Simulation summary

According to r2SCAN+rVV10, CsCu3S2 (P-3m1) has a mean phonon frequency (Cs) of 59 cm-1, a mean phonon frequency (Cu) of 138 cm-1 and a mean phonon frequency (S) of 268 cm-1.
At the r2SCAN level, cubic KVCl₆ (#216) shows a calculated smallest direct gap of 0.959 eV.
According to r2SCAN+rVV10, trigonal BaAg₂Se₂ (#164) has an electron mass (in the ab plane) of 0.15 m_e and an electron mass (along c) of 0.19 m_e.
When NdFeO3 (Pnma) is measured, the volume is 11.82 Å³/atom (293 K, diffraction). At the HSE06+D3 level, NdFeO3 (Pnma) shows a volume of 12 Å³/atom.
At the PBEsol level, CdB2O4 (Cccm) (+0.8% uniaxial strain along [100]) shows a lowest optical phonon at the zone centre (negative if imaginary) of 43.12 cm⁻¹, a mean electronic relative permittivity of 3.537 and a long-wavelength refractive index (mean over directions) of 1.881.
At the r2SCAN level, BiRhO3 (Pnma) shows a strongest infrared line of 27 cm-1, a strongest infrared line's intensity of 605 km/mol, a total infrared intensity of 3931 km/mol and a highest polar longitudinal frequency of 578 cm-1.
At the SevenNet-0 (machine-learned potential) level, cubic Ca₂ScNbO₆ (#225) shows a volume of 13 Å³/atom.
At the r2SCAN level, chalcopyrite GaAlP₂ (temperature: 300) shows a lattice thermal conductivity in its best direction at 300 K by the Boltzmann equation in r2SCAN of 46.64 W/(m K), a mean lattice thermal conductivity with one isotope of each element at 300 K by the Boltzmann equation in r2SCAN of 46.44 W/(m K), a share of the heat-carrying phonons' scattering that is by four-phonon collisions at 300 K by the Boltzmann equation in r2SCAN of 6.0 %, a free path beyond which half of the heat is carried at 300 K by the Boltzmann equation in r2SCAN of 833.9 nm, a lattice thermal conductivity along a at 300 K by the Boltzmann equation in r2SCAN of 45.02 W/(m K) and a lattice thermal conductivity along b at 300 K by the Boltzmann equation in r2SCAN of 45.02 W/(m K).
At the r2SCAN level, tetragonal In₂AlBN₄ (#82) shows a volume of 11 Å³/atom.
According to r2SCAN+rVV10, monoclinic NbNiTe₂ (#14) has a states at Fermi level with spin-orbit coupling of 0.44 per eV per atom.
According to r2SCAN, TaCo6Al5 (Cmmm) has a states at Fermi level with spin-orbit coupling of 0.32 per eV per atom and a cohesive energy with spin-orbit coupling of 4.93 eV/atom.
According to r2SCAN with spin–orbit coupling, hole transport in monoclinic BaAg₂SiTe₃S (#8) (remark: The undoped crystal's own electrons and holes change the coefficient by 10 μV/K or more up to 10¹⁸ per cm³ at 900 K, and the second set's often at heavier doping and lower temperature too. Those values hang on the gap, and on giving electrons and holes the same relaxation time. r2SCAN usually makes a gap too narrow. HSE06 gives these bands a gap of 1.28 eV) has a Seebeck coefficient at 600 K (doping 1e+18 per cm³) of 481 μV/K, a Seebeck coefficient at 600 K (doping 1e+19 per cm³) of 286 μV/K, a Seebeck coefficient at 600 K (doping 1e+20 per cm³) of 122 μV/K and a Seebeck coefficient at 600 K (doping 1e+21 per cm³) of 67 μV/K.
According to HSE06, Al on Ge's site next to Si on Ge's site in diamond-cubic Ge (Fd-3m) has a binding energy (positive if they attract) (Fermi level at the valence band's top) of -0.04 eV, a binding energy (positive if they attract) (Fermi level at mid-gap) of -0.04 eV, a binding energy (positive if they attract) (Fermi level at the conduction band's bottom) of -0.04 eV and a binding energy (positive if they attract) (between neutral defects) of -0.04 eV.
According to r2SCAN, orthorhombic perovskite TbScO₃ has a vibrational free energy (50 K) of 62 meV/atom, a vibrational free energy (100 K) of 60 meV/atom, a vibrational free energy (200 K) of 50 meV/atom, a vibrational free energy (298 K) of 33 meV/atom, a vibrational free energy (600 K) of -56 meV/atom and a vibrational free energy (1000 K) of -231 meV/atom.
At the BEEF-vdW level, tetragonal MgGa₂GeN₄ (#121) (under uniaxial strain of -1.5% in the [001] direction, other dimensions fixed) shows a lowest optical phonon at the zone centre (negative if imaginary) of 197.5 cm⁻¹.
At the r2SCAN level, tetragonal Sr₂MnNi₃Ge₄ (#115) shows a states at the Fermi level of 0.50 per eV per atom.
According to PBEsol, TlBiMoO5 (P-1) has a volume of 18 Å³/atom.
At the r2SCAN level, the (113̄) face of triclinic Ti₂ON₂ (#1) shows a surface energy of 1.2 J/m2.
At the r2SCAN level, BaCu3Ge2 (C2/m) shows an interband ε2 (0.5 eV) of 28, an interband ε2 (0.75 eV) of 29, an interband ε2 (1 eV) of 24, an interband ε2 (1.25 eV) of 20, an interband ε2 (1.5 eV) of 23 and an interband ε2 (2 eV) of 16.
At the r2SCAN+rVV10 level, monoclinic C₈H₆N₄O₂ (#14) shows a mean Bader charge (C) of 0.38 e, a mean Bader charge (H) of 0.21 e, a mean Bader charge (O) of -1.24 e and a mean Bader charge (N) of -0.46 e.
According to r2SCAN, tetragonal AgGaAl₄S₈ (#111) has a bulk over shear modulus of 1.98, a longitudinal sound speed of 4.99 km/s, a transverse sound speed of 2.74 km/s, a mean sound speed of 3.06 km/s, a Debye temperature of 326 K and a minimum lattice thermal conductivity of 0.75 W/(m K).
At the r2SCAN level, Pd8In2Se (P4/mmm) shows a highest mode slope of 4.0 cm-1/GPa, a highest mode Gruneisen parameter of 2.91, a least Gruneisen parameter of modes from 50 cm-1 of 2.1 and a bulk modulus of 151 GPa.
At the PBEsol level, the (10-10) surface of AuNiBi2 (P-3m1) (15.0 Å film) (remark: doubtful) shows a density of states within about 0.2 eV of the Fermi level of 0.489 states/eV per atom.
According to r2SCAN, LaZrTaN3 (P21/m) has a shear modulus of 127 GPa, a Young's modulus of 320 GPa, a Poisson ratio of 0.26, a density of 9.39 g/cm³, a hydrostatic bulk modulus of 223 GPa and a universal anisotropy index of 0.21.
At the r2SCAN level, β-NaHSO₄ shows an elastic constant (C46) of 1.4 GPa.
According to SevenNet-l3i5 (machine-learned potential), monoclinic Au₃Ag₂ (#12) ((001) biaxial strain, ε_∥ = +2.4%, ε_⊥ = 0) has an energy relative to the unstrained cell of 14.71 meV/atom and a mean in-plane stress, positive in tension of 5.064 GPa.
At the r2SCAN+rVV10 level, cubic Bi₂MgSe₄ (#227) shows a bulk over shear modulus of 3.53, a longitudinal sound speed of 3.48 km/s, a transverse sound speed of 1.58 km/s, a mean sound speed of 1.78 km/s, a Debye temperature of 172 K and a minimum lattice thermal conductivity of 0.39 W/(m K).
At the r2SCAN level, the (101̄1) face of rhombohedral Ca₂RhZn₃ (#166) (terminated by half a layer of Zn over Ca) shows a surface energy of 0.8 J/m2.
At the r2SCAN shifted to the HSE06 gap level, triclinic La₂GdAuO₆ (#2) shows an onset of direct absorption at 1 per μm of 3.75 eV, a calculated onset above band gap of 0.34 eV, an onset of direct absorption at 10 per μm of 4.09 eV, a direct absorption at 589 nm of 0.00 per μm and an efficiency of an ideal solar cell 0.5 μm thick by direct absorption of 0.5 %.
According to r2SCAN, tetragonal PdPt₂Cu₉ (#123) has a nearest neighbours (Cu–Cu) of 2.60 Å, a nearest neighbours (Pd–Cu) of 2.60 Å and a nearest neighbours (Pt–Cu) of 2.60 Å.
According to r2SCAN, orthorhombic SrZn₃ (#59) has an electrons per atom (filled shells, Zn 3d) of 10 and a band centre from the Fermi level (filled shells, Zn 3d) of -7.57 eV.
According to r2SCAN, Zr₂BS MAX phase has a density of 5.65 g/cm³, an energy above competing phases of -49 meV/atom, a cohesive energy of 6.51 eV/atom and a states at Fermi level of 0.40 per eV per atom.